Simulation summary

Task: estimate the r2SCAN, of the electrons alone, at long wavelengths result for cubic TaNa3Se4 [I-43m, #217].
Answer: real part of the refractive index 2.259 and double refraction 0.000

Q: What does r2SCAN, of the electrons alone, at long wavelengths give for orthorhombic Au2Ca2Sr3O8 [Fmmm, #69]?
A: The real part of the refractive index is 2.080 and the double refraction is 0.156.

Task: estimate the r2SCAN, of the electrons alone, at long wavelengths result for tetragonal lithium sodium sulfate (NaLiSO4) [I-4, #82].
Answer: real part of the refractive index 1.497 and double refraction 0.005
Experimentally, NaLiSO4 (P31c) has a refractive index of 1.495 (powder, at 589 nm, along c, grain immersion in white light).

Q: What does r2SCAN, of the electrons alone, at long wavelengths give for monoclinic sodium cuprate(III) (NaCuO2) [C2/m, #12]?
A: The real part of the refractive index is 2.254 and the double refraction is 1.217.

Q: What does r2SCAN, of the electrons alone give for orthorhombic OsSbAs [Pmn21, #31]?
A: The real part of the refractive index is 4.310 and the double refraction is 0.639.

Task: estimate the r2SCAN, of the electrons alone result for hexagonal SnLiP [P63mc, #186].
Answer: real part of the refractive index 3.223 and double refraction 0.455

Q: What does r2SCAN, of the electrons alone, at long wavelengths give for orthorhombic cesium arsenate (Cs3AsO4) [Imm2, #44]?
A: The real part of the refractive index is 1.664 and the double refraction is 0.019.

Q: What does r2SCAN, of the electrons alone, at long wavelengths give for triclinic Al2Lu3F15 [P-1, #2]?
A: The real part of the refractive index is 1.422 and the double refraction is 0.007.